Computed values

hybrid DFT (HSE06) run on Rb5CmO4 (space group No. 59) finished: calculated band gap Eg = 2.53 eV
MACE-MPA-0 (machine-learned potential) run on Cd3AsCl2Br (space group No. 6) finished: bulk modulus = 17 GPa
r2SCAN with HSE06 band edges run on TaNi3 deposited on ZnO(0001) (remark: this method failed its lab check) finished: electron barrier height = -0.71 eV, hole barrier height = 3.21 eV
HSEsol run on SnCuInS3 (space group No. 11) finished: calculated band gap Eg = 1.26 eV
PBEsol+DMFT run on Ni8Pt2Co (space group No. 12) finished: largest paramagnetic-state d-shell local moment at long times = 1.467 μ_B, instantaneous d-shell moment (maximum over sites) = 1.826 μ_B, quasiparticle mass renormalization = 2.574
r2SCAN+rVV10 with HSE06 band edges run on cubic LaAlO3(110)/cubic CdSe(110) heterojunction finished: valence band offset Ev(LaAlO3) − Ev(CdSe) = -1.77 eV, conduction band offset Ec(LaAlO3) − Ec(CdSe) = 1.70 eV
DFT (r2SCAN) run on pyrite-type NiS2 (space group No. 205) finished: Ni-site Vzz = -2.01 ×10²¹ V/m², quadrupole asymmetry parameter for nickel = 0.32, absolute value of the nuclear quadrupole coupling constant of nickel = 7.85 MHz, highest NQR transition frequency for Ni = 3.99 MHz, S-site Vzz = 20.5 ×10²¹ V/m², quadrupole asymmetry parameter for sulfur = 0.00
DFT (r2SCAN) run on ZnAg7 (space group No. 225) finished: modulus of elasticity in shear = 27.2 GPa, Young's modulus = 74.9 GPa, Poisson's ratio = 0.38, calculated density = 10.1 g/cm3, B = 104 GPa, A^U = 2.0
r2SCAN+rVV10 run on SnRb2Sb (space group No. 57) finished: Sn-site Vzz = 11.2 ×10²¹ V/m², quadrupole asymmetry parameter for tin = 0.69, Sb-site Vzz = -29.8 ×10²¹ V/m², quadrupole asymmetry parameter for antimony = 0.26, absolute value of the nuclear quadrupole coupling constant of antimony = 391 MHz, highest NQR transition frequency for Sb = 116 MHz
r2SCAN+rVV10 run on monolayer PdS2 on TiS2 finished: unrelaxed interfacial cleavage energy = 0.280 J m⁻², height of the monolayer above the substrate surface = 3.07 Å, contact work function = 5.95 eV, vacuum level shift on adding the 2D layer = -0.370 eV
r2SCAN+rVV10 run on AcN (space group P63mc) finished: average volume per atom = 24.6 Å^3/atom
r2SCAN with HSE06 band edges run on GeIrSe (space group No. 4), S substitutional on Se (S_Se), Wyckoff site 2a, (x, y, z) = (0.34, 0.26, 0.94), atomic chemical potentials minimizing the defect formation energy finished: defect formation energy ΔHD,q (q = 0, EF = EV) = -0.03 eV
DFT (r2SCAN) run on Cs4La3PuO8 (space group R-3m) finished: mn* parallel to the (001) plane = 0.49 m_e, conduction-band effective mass along c = 0.75 m_e
DFT (r2SCAN) run on WTaTlO6 (space group No. 46) finished: conduction-band density-of-states effective mass = 3.0 m_e, Nc at 300 K = 1.3e+20 per cm³, energy distance from the lowest conduction band to the next = 0.07 eV, effective hole mass = 5.8 m_e, hole density-of-states effective mass = 16 m_e, 300 K effective density of valence-band states NV = 1.5e+21 per cm³
r2SCAN-L run on Ga2ZnLiSc4 (space group No. 123) (remark: doubtful: it includes the strain energy of another functional's geometry) finished: heat of formation = -0.46 eV atom⁻¹
DFT (r2SCAN) run on BiCaO3 (space group No. 148) finished: dip position in the reflection spectrum = 410 nm, R at the reflectance dip = 13 %
r2SCAN+rVV10 run on C3H5LiO2 (space group P21/c) finished: occupation n_1s per H atom = 0.7, mean energy of the filled hydrogen 1s states measured from the valence band edge = -4.09 eV, occupation n_2p per C atom = 2.7, mean energy of the filled carbon 2p states measured from the valence band edge = -3.94 eV, occupation n_2p per O atom = 4.8, mean energy of the filled oxygen 2p states measured from the valence band edge = -2.45 eV
DFT (r2SCAN) run on ZnGaInO4 (space group No. 10), N–W defect pair (N_O–W_In), ordered alloy phase finished: double donor level (+/2+) above Ev = 1.65 eV
DFT (r2SCAN) run on BiCaSe2Br (space group No. 12) finished: bulk modulus = 26 GPa
revPBE run on FeGe(OH)6 (space group P1) finished: bulk modulus = 61 GPa; vs experimental value: FeGe(OH)6 (tetragonal stottite, P42/n): bulk modulus 78.4 GPa (single crystal, 300 K, high-pressure single-crystal X-ray diffraction)
hybrid DFT (HSE06) run on SnPbK2O4 (space group No. 31) finished: calculated band gap Eg = 3.70 eV
DFT (r2SCAN) run on Mn4Li7Te8 (space group No. 156) finished: heat of formation = -0.82 eV atom⁻¹
DFT (r2SCAN) run on ZnSrB2O5 (space group No. 5) finished: a = 6.229 Å, unit cell dimension b = 9.085 Å, cell length c = 3.809 Å
r2SCAN with HSE06's shift run on amorphous In73Sn27 oxide (remark: a learned potential made the glass) finished: n (λ = 633 nm) = 2.132